Compound	Symmetry	System	Method	Result	measured
Ga2Si2O7	C2/m	-	DFT-r2SCAN	calculated smallest direct gap 4.486 eV	-
Mg4CdS2Se3	R3m	-	r2SCAN50	calculated smallest direct gap 5.706 eV	-
C2H8N2	P2_1/c	-	DSH	calculated smallest direct gap 8.120 eV	-
PtBiS (platinum bismuth sulfide)	P2_13	(001) slab, 6.3 Å film	DFT-r2SCAN	calculated smallest direct gap 0.558 eV	-
HgZn2Se2Te	Cm	-	QSGW	calculated smallest direct gap 1.788 eV	-
PtSn2S3Se3	Cm	-	DD-r2SCANH	calculated smallest direct gap 1.964 eV	-
Ga2Al3P5 (gallium aluminum phosphide)	C2	(100) slab, 17.3 Å film	HSE03	calculated smallest direct gap 1.535 eV	-
Sr2BiNbO6	R-3	-	DFT-r2SCAN	calculated smallest direct gap 2.384 eV	-
CsSrP	P4/nmm	on the lattice of CsCaP	DFT-HSE06	calculated smallest direct gap 2.233 eV; polycrystalline shear modulus in the Voigt-Reuss-Hill approximation 11.55 GPa; Young's modulus (Voigt–Reuss–Hill average) 30.75 GPa; C11 50.72 GPa; C12 17.95 GPa; C13 21.63 GPa	-
Si3Ge2Sn	I-4m2	-2.4% uniaxial strain along [001]	revM06	calculated smallest direct gap 1.777 eV	-
rock-salt MgSe	Fm-3m	-1% uniaxial strain along [111]	DFT-HSE06	calculated smallest direct gap 3.560 eV; E_strain 0.756 meV atom⁻¹; σ (uniaxial, tension positive) -1.144 GPa	unstrained MgSe (zincblende, F-43m): band gap = 4.0 eV
Cd3Se2Te	Pmm2	on the lattice of Hg3Se2Te	DFT-HSE06	calculated smallest direct gap 1.298 eV	-
Ga2TeSe	P6_3mc	+0.8% biaxial strain in the (0001) plane	rev-vdW-DF2	calculated smallest direct gap 0.327 eV	GaTe0.5Se0.5 (alloy, monoclinic, C2/m): band gap = 1.8 eV (nanostructure, photoluminescence)
Sc4Ga3N7	R-3m	-	DFT-HSE06	calculated smallest direct gap 1.917 eV; mh* (harmonic average over directions) 0.586 mₑ	-
intermetallic HfRuIrAl	F-43m	+1% uniaxial strain along [111]	QSGW	calculated smallest direct gap 0.354 eV	-
AgAuCuTaTe4	P222	-	TASK	calculated smallest direct gap 1.934 eV	-
As4Se3Te3	Cm	-2% biaxial strain in the (100) plane	evGW@r2SCAN	calculated smallest direct gap 0.834 eV	-
LuHBr2	P6_3/mmc	-	HSE06+D3	calculated smallest direct gap 4.773 eV	-
RaCoO6At	P312	-	DFT-r2SCAN	calculated smallest direct gap 1.126 eV	-
CuAg3Mo2Te8 (copper silver molybdenum telluride)	F222	+2% biaxial strain in the (010) plane	DFT-HSE06	calculated smallest direct gap 0.765 eV	-
K2NiF4-type barium orthostannate	-	-1% uniaxial strain along [001]	DFT-HSE06	calculated smallest direct gap 4.859 eV; E_strain 0.871 meV atom⁻¹; σ (uniaxial, tension positive) -1.583 GPa	-
La2SrTe2F4	I4/mmm	-	r2SCAN+D3(BJ)	calculated smallest direct gap 1.140 eV	-
Ag2ZnGa2S5	Cm	-	r2SCANh	calculated smallest direct gap 1.632 eV	-
CsTlIn2I4 (cesium thallium indium iodide)	P2/m	-	DFT-r2SCAN	calculated smallest direct gap 2.438 eV	-